{"compound": "NaLaHf2O6", "space_group": "P4/mmm", "method": "PBE", "calculated smallest direct gap [eV]": 3.750}
{"compound": "zinc-blende indium phosphide", "space_group": "F-43m", "system": "under 2 GPa pressure", "method": "PBE", "calculated smallest direct gap [eV]": 0.828, "observed": "InP (sphalerite, F-43m) at ambient pressure: band gap 1.3 eV"}
{"compound": "ZnTe (zinc telluride)", "space_group": "F-43m", "system": "+1.5% (001) biaxial strain", "method": "GW (G₀W₀@PBE)", "calculated smallest direct gap [eV]": 2.123, "observed": "unstrained ZnTe (F-43m): band gap 2.26 eV"}
{"compound": "rock-salt strontium selenide", "method": "HSE06", "calculated smallest direct gap [eV]": 3.859, "observed": "smallest direct gap 4.47 eV (single crystal, optical spectra)"}
{"compound": "ordered Ga0.5Al0.5N", "space_group": "P3m1", "method": "PBEsol", "calculated smallest direct gap [eV]": 2.846}
{"compound": "Cd3SSeTe", "space_group": "Imm2", "method": "HSE06@PBE", "calculated smallest direct gap [eV]": 1.149}
{"compound": "WMoSTe3", "space_group": "P-3m1", "method": "r2SCAN", "remark": "doubtful: the gap is so narrow that the bands may be crossed or inverted", "calculated smallest direct gap [eV]": 0.877}
{"compound": "zinc-blende gallium phosphide", "method": "PBE+D3(BJ)", "calculated smallest direct gap [eV]": 1.758, "observed": "smallest direct gap 2.78 eV (E0 end point of the alloy series)"}
{"compound": "ordered Mg0.5Cd0.5Te", "space_group": "P3m1", "method": "HSE06@PBE", "calculated smallest direct gap [eV]": 2.099}
{"compound": "Mg2SiO4 (magnesium orthosilicate)", "space_group": "P-3m1", "method": "HSE06@PBE", "calculated smallest direct gap [eV]": 6.599, "observed": "Mg2SiO4 (forsterite, Pnma): band gap 8.7 eV (300 K, normal-incidence specular reflectance)"}
{"compound": "rock-salt lead selenide", "space_group": "Fm-3m", "method": "SCAN", "calculated smallest direct gap [eV]": 0.566, "observed": "smallest direct gap 0.29 eV (rocksalt, 300 K, direct)"}
{"compound": "GaYN2", "space_group": "P-4m2", "method": "PBE0@PBE", "calculated smallest direct gap [eV]": 3.638}
{"compound": "antifluorite Na2Se", "space_group": "Fm-3m", "system": "at 2 GPa", "method": "HSE06@PBE", "calculated smallest direct gap [eV]": 3.184}
{"compound": "CuPt-ordered InAs0.5Sb0.5", "system": "(11-20) face, 4.4-Å-thick slab", "method": "LDA", "calculated smallest direct gap [eV]": 1.491, "observed": "InAs0.5Sb0.5 (alloy, zinc blende, F-43m): band gap 0.11 eV (film, 5 K, magneto-infrared transmission)"}
{"compound": "InBN2", "space_group": "P-4m2", "method": "LDA", "calculated smallest direct gap [eV]": 0.894}
{"compound": "HfPtSi", "space_group": "F-43m", "system": "+1.5% (111) biaxial strain", "method": "RPBE", "calculated smallest direct gap [eV]": 1.831}